Simulation summary

optPBE-vdW predicts that YCd5 (space group F-43m) has a volume of 24.3 Å³ per atom.

r2SCAN gives ZrNbSi2 (space group P-1) a volume of 16.6 Å³ per atom.

r²SCAN+rVV10 predicts that dipotassium trisulfide (K2S3) (space group Cmc2_1, No. 36) has a volume of 26.3 Å³ per atom. Measurements on K2S3 (Cmc21) find a volume of 27.08 Å³/atom (diffraction).

r2SCAN gives Ag3AlGe2 (space group P2_1/m, No. 11) a volume of 19.0 Å³ per atom.

r²SCAN+rVV10 predicts that C9H15NO7 (space group Cc, No. 9) has a volume of 8.2 Å³ per atom.

HSE06 predicts that tribarium dinitride (Ba3N2) (space group P-3m1, No. 164) has a volume of 30.9 Å³ per atom.

r2SCAN predicts that FeHf2ZrN5 (space group Cmc2_1, No. 36) has a volume of 12.2 Å³ per atom.

MS-B86bl predicts that Cu3AsS4 (space group P-43m, No. 215) (+2% uniaxial strain along [001]) has a volume of 18.6 Å³ per atom. Experiment gives unstrained Cu3AsS4 (Pmn21) a volume of 18.46 Å³/atom (diffraction).

r2SCAN predicts that Cr4Al (space group R-3m, No. 166) has a volume of 13.2 Å³ per atom.

r²SCAN+U gives TiV(PO4)2 (space group C2/m, No. 12) a volume of 11.0 Å³ per atom.

r2SCAN predicts that CaMgCo2Ge2 (space group P-3m1, No. 164) has a volume of 17.1 Å³ per atom.

rMS-RPBEl gives L10 MnNi (space group P4/mmm) a volume of 11.8 Å³ per atom. When it is measured, the volume is 11.89 Å³/atom (diffraction).

PBEsol gives barium manganese tungstate (Ba2MnWO6) (space group I4/mmm, No. 139) (remark: not the ground state) a volume of 13.5 Å³ per atom.

PET-OMat-S (machine-learned potential) predicts that LiAg2NbS4 (space group P-42m) has a volume of 27.9 Å³ per atom.

r2SCAN gives Ta4TiC2N3 (space group P3m1, No. 156) a volume of 10.9 Å³ per atom.

r2SCAN gives diiron phosphide (Fe2P) (space group P-62m, No. 189) a volume of 10.9 Å³ per atom. In the lab, Fe2P (P-62m) shows a volume of 10.77 Å³/atom (diffraction).